Reported measurements

When Fe4Bi2O9 (Pbam, Z = 2, diffraction) is measured, the conventional cell volume is 402.8 Å³, or 13.43 Å³ per atom. Researchers measured MnSn(BO3)2 (R-3, hexagonal axes, Z = 3, 300 K, powder X-ray diffraction) and found that its conventional cell volume is 301.5 Å³, or 10.05 Å³ per atom. Researchers measured Ba2ErCl7 (P21/c, Z = 4, 300 K, diffraction) and found that its conventional cell volume is 1108 Å³, or 27.70 Å³ per atom. When MgEr (CsCl type, Pm-3m, Z = 1) is measured, the conventional cell volume is 52.99 Å³, or 26.49 Å³ per atom.